Computed values

With r2SCAN+rVV10, we obtain for C₁₂H₂₈Cl₂CuN₄O₂ in P1̄, no. 2 an electric field gradient V_zz at Cu of -10.0 ×10²¹ V/m², an EFG asymmetry parameter η at the Cu site of 0.34, a magnitude of the Cu quadrupole coupling constant of 53.4 MHz, a highest-frequency Cu NQR line of 27.2 MHz, an electric field gradient V_zz at O of -18.5 ×10²¹ V/m² and an EFG asymmetry parameter η at the O site of 0.84.
Calculations on CaAgSeCl in R-3m with optB88-vdW (remark: doubtful: it relaxed to a cell whose proportions differ from the given one's by over 8%) yield a calculated band gap E_g of 1.75 eV.
With r2SCAN with hybrid band edges, we obtain for an a-Al₀.₅Si₀.₅O₀.₇N₀.₇/GaN stack (remark: a learned potential made the glass; this method failed a lab check: barrier for electrons) an electron injection barrier of 2.626 eV.
With DFT-r2SCAN, we obtain for Ba2CaAg3Sn4 in P-4m2 a N(E_F) of 0.61 per eV per atom.
With DFT-r2SCAN, we obtain for Sb₂O₃(TeO₃)₂ in P2₁/c, no. 14 an energy above hull (E_hull) of 27 meV per atom, a cohesive energy per atom of 3.98 eV/atom, a ρ of 5.86 g/cm³ and a formation enthalpy with spin-orbit coupling of -1.254 eV/atom.
Calculations on C₉H₁₀N₂S in P1̄, no. 2 with r2SCAN+rVV10 yield a stiffness coefficient c11 of 25.1 GPa, a stiffness coefficient c12 of 9.3 GPa, a stiffness coefficient c13 of 7.6 GPa, a stiffness coefficient c22 of 17.9 GPa, a stiffness coefficient c23 of 7.0 GPa and a stiffness coefficient c33 of 35.8 GPa.
With r2SCAN+rVV10, we obtain for Sr₃Bi₄ in Cmcm, no. 63 a N(E_F) with SOC of 0.35 per eV per atom.
Calculations on BaAg₂Al₅ in Immm, no. 71 with DFT-r2SCAN yield a bare conduction-electron plasma energy E_p of 5.01 eV, a minimum unscreened plasma energy over polarizations of 4.19 eV, a ħω of the lowest plasmon of 12.15 eV, a solar absorptance α_s (opaque) of 38 %, a visible transmittance T_vis at a film thickness of 10 nm of 14 % and a spectral width of the hyperbolic regime of 0.00 eV.
Calculations on La5CoSi2 in Pbam with DFT-r2SCAN yield an electron occupation of the 5d subshell per lanthanum atom of 2.2, a mean energy of the filled lanthanum 5d states measured from the Fermi level of -1.64 eV, an electron occupation of the 4f subshell per lanthanum atom of 0.2, a mean energy of the filled lanthanum 4f states measured from the Fermi level of -1.28 eV, an electron occupation of the 3d subshell per cobalt atom of 7.9 and a mean energy of the filled cobalt 3d states measured from the Fermi level of -1.80 eV.
Calculations on a-Al₀.₅₉Si₀.₄₁O₁.₀₉₇N₀.₄₀₆ with DFT-r2SCAN (remark: a learned potential made the glass) yield a dielectric constant κ (static) of 7.901.
With B3LYP, we obtain for GeO2 in C2/c (remark: without LO-TO splitting) a top zone-centre optical mode of 1053 cm-1. When GeO2 (rutile, P42/mnm) is measured, the highest zone-centre phonon is 870 cm⁻¹ (single crystal, nonpolarized backscattering Raman).
With DFT-r2SCAN, we obtain for YNiIO₆ in P312, no. 149 an effective mass of holes in the a–b plane of 5.5 m_0 and a hole effective mass along c of 44 m_0.
Calculations on Tl3ScS3 in P21/m with DFT-r2SCAN yield a r²SCAN energy gap without spin-orbit interaction of 0.93 eV.
Calculations on the (011) surface of BaCu2Si2O7 in Pnma (ending in O over O and Si) with DFT-r2SCAN yield a surface energy γ of 0.92 J m-2.
Calculations on Cu₇Si in Fm3̄m, no. 225 with DFT-r2SCAN yield a ΔE_f of -0.04 eV/atom.
Calculations on Rb3Ac3PaSe8 in R-3m with DFT-HSE06 yield a calculated band gap E_g of 2.22 eV.
With DFT-r2SCAN, we obtain for Al₆N₃P₂As in Pmm2, no. 25 (at 16 gigapascals) a unit-cell parameter a of 3.027 angstrom, a b of 4.570 angstrom, a length of lattice vector c of 9.767 angstrom, a ρ of 4.189 g/cm³, a mean distance to the closest neighbouring atom of 2.093 angstrom and a min. Al–1NN distance of 1.943 angstrom.
Calculations on In2TeO6 in Pnnm (at 300 K) with DFT-r2SCAN yield an a-axis lattice thermal conductivity of a single 100 nm grain of 4.0 W/(m·K), a b-axis κ_ph within one 100 nm crystallite of 8.9 W/(m·K) and a single-grain lattice thermal conductivity κ_l (c axis, 100 nm grain) of 6.3 W/(m·K).
Calculations on YZr₂Zn in P4mm, no. 99 with DFT-r2SCAN yield a wavelength at the reflectance minimum of 500 nm and a reflectivity at the dip wavelength of 47 %.
Calculations on R-3m Sb(0001) on Fm-3m PbF2(111) with r2SCAN+rVV10 yield a minimum distance across the interface d_min of 3.44 angstrom and an interfacial dipole energy of 0.169 eV.
Calculations on a random alloy of Ti2In0.25Ga0.75N in P63/mmc with DFT-r2SCAN yield a ΔE_f of -1.29 eV/atom.
Calculations on La₂Pt₃ZnSi₄ in P4̄m2, no. 115 with DFT-r2SCAN yield a stiffness coefficient c11 of 229 GPa, a stiffness coefficient c12 of 76.1 GPa, a stiffness coefficient c13 of 108 GPa, a stiffness coefficient c33 of 213 GPa, a stiffness coefficient c44 of 78.0 GPa and a stiffness coefficient c66 of 46.6 GPa.
Calculations on Cd₆SSe₂Te₃ in Pm, no. 6 with DFT-PBEsol yield an electron effective mass m* of 0.05 m_0.
Calculations on the (401̄) surface of SbTe₂Se₆ in C2/m, no. 12 (Se-terminated, with Te, Se, Se and Sb beneath) with r2SCAN+rVV10 yield an outward relaxation of surface Se atoms relative to the slab center of -1.05 angstrom.